Computed values

Calculations on trigonal CsRbThCl6 [P-31c, No. 163] with r²SCAN+rVV10 yield an electron density of states mass of 29 m_e, an effective density of conduction states at 300 K of 4e+21 per cm³, a distance to the next conduction band of 0.00 eV, a hole mass of 8.4 m_e, a hole density of states mass of 10 m_e and an effective density of valence states at 300 K of 8.2e+20 per cm³. Calculations on hexagonal Ta4ZnAlC2 [P-6m2, No. 187] with r2SCAN yield a volume of 14.3 Å³ per atom. With r2SCAN, we obtain for the (2 1 0) orthorhombic KBaVO4 surface [Pnma, No. 62] a surface energy of 0.52 J/m². Calculations on Rb2CuVS4 [Fddd] with AM05 yield a lattice constant a of 5.378 Å, a lattice constant b of 13.533 Å and a lattice constant c of 23.808 Å. Experiment gives it a = 5.448, b = 13.31, c = 23.431 Å (X-ray diffraction, on the paper's own axes). With r²SCAN with HSE06 band edges, we obtain for the Va_Ti defect in tetragonal Rb2Cu2TiS4 [P42/mcm, No. 132] a unpaired electrons (charge +1) of 1, a unpaired electrons (charge 0) of 4, a unpaired electrons (charge -1) of 3, a unpaired electrons (charge -2) of 2 and a unpaired electrons (charge -3) of 1. Calculations on orthorhombic Ta4BTe8 [Pbam, No. 55] with r²SCAN+rVV10 yield a volume of 26.3 Å³ per atom. In the lab, Ta4BTe8 (Pbam) shows a volume of 25.30 Å³/atom (diffraction). With r2SCAN, we obtain for tetragonal Mo3NiRh4 [I4/mmm, No. 139] a colour CIELAB (L*) of 86, a colour CIELAB (a*) of 0.00, a colour CIELAB (b*) of -1 and a colour CIELAB (C*) of 1. Calculations on Pmc21 AlInN2(100) [wurtzite (11-20)] on R-3m NaLuS2(10-14) with r²SCAN+rVV10 yield a work of separation of 2.02 J/m², a shortest distance across of 2.21 Å and an interface dipole of 0.249 eV. With r²SCAN+U, we obtain for beta-VO(SO4) [Pnma] a rms displacement along one axis at 298 K (V) of 0.071 Å, a rms displacement along one axis at 298 K (S) of 0.070 Å and a rms displacement along one axis at 298 K (O) of 0.103 Å. With r2SCAN, we obtain for P_Ge at the GaAs/Ge(110) heterointerface (at a coverage of 1.46 × 10¹⁴ atoms cm⁻²) an energy relative to the main interface site (in place of Ge, in the interior of Ge) of 0.13 eV, an energy relative to the main interface site (in place of Ge, in the fourth atomic layer of Ge) of 0.13 eV, an energy relative to the main interface site (in place of Ge, in the second atomic layer of Ge) of 0.14 eV and an energy relative to the main interface site (in place of Ge, in the first atomic layer of Ge) of 0.00 eV. Calculations on rhombohedral CdAl4P4Se [R3m, No. 160] with r2SCAN (remark: signs depend on the cell's orientation) yield a Pockels coefficient (r33) of -1.44 pm/V, a Pockels coefficient (r22) of 0.98 pm/V, a Pockels coefficient (r51) of 0.79 pm/V and a Pockels coefficient (r13) of 0.63 pm/V. Calculations on rhombohedral NaInSeS [R3m, No. 160] with r²SCAN+rVV10 yield a formation energy of -1.06 eV per atom. Calculations on Ca2PdAuN [P4/mmm] with r2SCAN yield an electrons per atom (filled shells, Pd 4d) of 9.0, a band centre from the Fermi level (filled shells, Pd 4d) of -3.25 eV, an electrons per atom (filled shells, Au 5d) of 9.9, a band centre from the Fermi level (filled shells, Au 5d) of -4.62 eV, an electrons per atom (filled shells, N 2p) of 4.5 and a band centre from the Fermi level (filled shells, N 2p) of -3.41 eV. With r2SCAN, we obtain for cubic TiNbMoCo [F-43m, No. 216] a magnetic moment of 0.00 μB per atom. Calculations on Co4AlB [I422] (spins parallel) with LDA yield a density of states within about 0.4 eV of the Fermi level of 1.167 states/eV per atom, a spin polarisation near the Fermi level of -51.11 % and a largest spin moment on one atom of 0.980 μB. Calculations on the (0 0 1) tetragonal YIrSi3 surface [I4mm, No. 107] (terminated by a half-occupied layer of Y over Si and, on the other side, terminated by a half-occupied layer of Y over Ir) with r2SCAN yield a mean surface energy of 1.93 J/m² and a mean tensile surface stress averaged over directions of 1.0 N/m. Calculations on Fe6Ge2N [P4/mmm] with r2SCAN yield a states at the Fermi level of 0.44 per eV per atom. With r2SCAN, we obtain for rhombohedral Sc3Ni7Cu2 [R-3m, No. 166] a plasma frequency of 2.74 eV, a rms Fermi velocity of 2.36 ×10⁵ m/s, a resistivity times mean free path of 16.7 ×10⁻¹⁶ Ω m², a lowest plasma frequency of 2.51 eV, a highest plasma frequency of 2.85 eV and a resistivity times mean free path along best axis of 16.2 ×10⁻¹⁶ Ω m². With r²SCAN+rVV10, we obtain for trigonal CsCaDyBr6 [P-31c, No. 163] an electron mass (in the ab plane) of 5.4 m_e and an electron mass (along c) of 11 m_e. Calculations on the neutral Va_P defect in monoclinic ordered ZnSnAs1.5P0.5 [C2, No. 5] (at the P-rich extreme) with r²SCAN+rVV10 yield a unrelaxed formation energy of 2.79 eV and a change of net moment of 0.9 μB. With r²SCAN+U+rVV10, we obtain for monoclinic ordered Cs0.5K0.5FeCl4 [C2/m, No. 12] a distance to the next valence band of its spin of 0.04 eV. Calculations on electrons in the conduction band of tetragonal Ag2CdSiO4 [I-4, No. 82] with r²SCAN+SOC (remark: The undoped crystal's own electrons and holes change the coefficient by 10 μV/K or more up to 10¹⁹ per cm³ at 600 K and up to 10¹⁹ at 900 K, and the second set's often at heavier doping and lower temperature too. Those values hang on the gap, and on giving electrons and holes the same relaxation time. r2SCAN usually makes a gap too narrow. HSE06 gives these bands a gap of 1.24 eV) yield a Seebeck coefficient at 600 K (doping 1e+18 per cm³) of -185 μV/K, a Seebeck coefficient at 600 K (doping 1e+19 per cm³) of -222 μV/K and a Seebeck coefficient at 600 K (doping 1e+20 per cm³) of -95 μV/K. Calculations on monoclinic BaInNbO5 [C2/c, No. 15] with r2SCAN yield a mean Bader charge (Ba) of 1.63 e, a mean Bader charge (In) of 1.88 e, a mean Bader charge (Nb) of 2.91 e and a mean Bader charge (O) of -1.28 e. With r2SCAN, we obtain for the (1 0 1) orthorhombic ZrNb2C3 surface [Immm, No. 71] (terminated by ZrC over NbC and, on the other side, terminated by NbC over NbC) a mean surface energy of 2.36 J/m² and a mean tensile surface stress averaged over directions of 1.0 N/m. With r²SCAN+rVV10, we obtain for I41/amd GdVO4(100) on F-43m CdTe(110) a work of separation of 0.59 J/m², a shortest distance across of 2.30 Å and an interface dipole of -0.05 eV. With r2SCAN, we obtain for orthorhombic La3CuSi2 [Pnma, No. 62] a magnetisation of 0.14 T and a spin polarisation at Fermi level of 61 %. Calculations on monoclinic Y4AlSiO8N [P21/c, No. 14] with r2SCAN yield an energy above hull of 15 meV/atom, a cohesive energy of 6.93 eV/atom and a density of 4.54 g/cm³. Calculations on Ba3Sn2Bi2 [C2/m] with r²SCAN+rVV10 yield a resistivity times mean free path along worst axis of 126 ×10⁻¹⁶ Ω m². Calculations on AgCrSnS4 [Imma] (at 600 K) with r2SCAN yield a lattice thermal conductivity of 1.8 W/(m K), an isotopically pure lattice thermal conductivity of 1.8 W/(m K), a lattice thermal conductivity in 100 nm grains of 1.3 W/(m K), a lattice thermal diffusivity of 0.93 mm²/s, an isochoric heat capacity of 1.96 MJ/(m³ K) and a heat capacity weighted anharmonic linewidth percent of frequency of 3.7. With r2SCAN, we obtain for orthorhombic Nb2C [Pbcn, No. 60] a colour CIELAB (L*) of 77, a colour CIELAB (a*) of -1, a colour CIELAB (b*) of 0.00 and a colour CIELAB (C*) of 1. With r2SCAN, we obtain for the neutral Va_Se defect in orthorhombic Ag3PSe4 [Pmn21, No. 31] (Wyckoff position 2a at (0, 0.81, 0.07), Se-rich limit) a unrelaxed formation energy of 1.56 eV and a change of net moment of 0.0 μB. With r2SCAN, we obtain for triclinic PtSi3As2 [P1, No. 1] (temperature: 300 K) a median free path (heat carriers) of 230 nm, a median speed (heat carriers) of 2.9 km/s and a median lifetime (heat carriers) of 69 ps.